Calculated properties

When GeSb (Fm-3m) is calculated with GGA-PBEsol, the ΔEf is 0.10 eV atom⁻¹.
We ran r2SCAN+rVV10 on Sr2TiRuO6 (I4/m, tetragonal) (remark: doubtful: it includes the strain energy of another functional's geometry) and found that its ΔEf is -2.86 eV atom⁻¹.
When NaLiZnS2 (Amm2, orthorhombic) is calculated with r²SCAN, the calculated density is 2.76 g/cm³ and the E_coh per atom is 3.23 eV atom⁻¹. Measurements on NaLiZnS2 (P-3m1) find a density of 2.885 g/cm³ (calculated from X-ray cell).
When Pt2Si (I4/mmm) is calculated with GGA-PBEsol, the minimum optical phonon frequency ω_min at the Γ point (imaginary modes negative) is 136.6 cm⁻¹, the ab-plane electron-phonon resistivity at room temperature is 4.698 μΩ-cm, the c-axis electron-phonon resistivity at room temperature is 3.502 μΩ-cm, the EPC constant λ is 0.262 and the electron mean free path λ (300 K) is 35.88 nm. In experiments on Pt2Si (I4/mmm), the resistivity is 35.2 μΩ cm (film, 295 K, four-point probe).
When ordered Hf0.5Ti0.5O2 (I-4m2, tetragonal) ((001) in-plane biaxial strain of +1.6%) is calculated with DFT-LDA, the minimum optical phonon frequency ω_min at the Γ point (imaginary modes negative) is -138.2 cm⁻¹.
We ran HSE on CsCuO (Cmcm, orthorhombic) and found that its theoretical smallest direct gap is 2.25 eV.
When Na3Ni11Co3O28 (P1, triclinic) is calculated with r2SCAN+rVV10, the calculated density is 4.77 g/cm³, the E_compound − E_competing phases is 11 meV atom⁻¹ and the E_coh per atom is 4.54 eV atom⁻¹.
We ran r²SCAN on τ-boride Ni20AlB14 and found that its calculated density is 7.59 g/cm³, its E_coh per atom is 5.52 eV atom⁻¹ and its density of states at the Fermi level is 0.62 per eV per atom.
When cubic Laves phase YIr2 is calculated with GGA-PBEsol, the calculated density is 14.95 g/cm³ and the density of states at the Fermi level is 0.55 per eV per atom.
When AgCdAl8 (R3m, rhombohedral) is calculated with r2SCAN with the coupling to phonons, the electronic heat capacity coefficient γel (r2SCAN functional) is 10.52 mJ/(mol K²).
When ThNi (Cmcm, orthorhombic) is calculated with r2SCAN+rVV10, the net magnetization is 0.07 Bohr magnetons per atom.
We ran GGA-PBEsol on SrNiGeH (P4/nmm, tetragonal) and found that its electrical resistivity at 300 K is 56.2 μΩ-cm.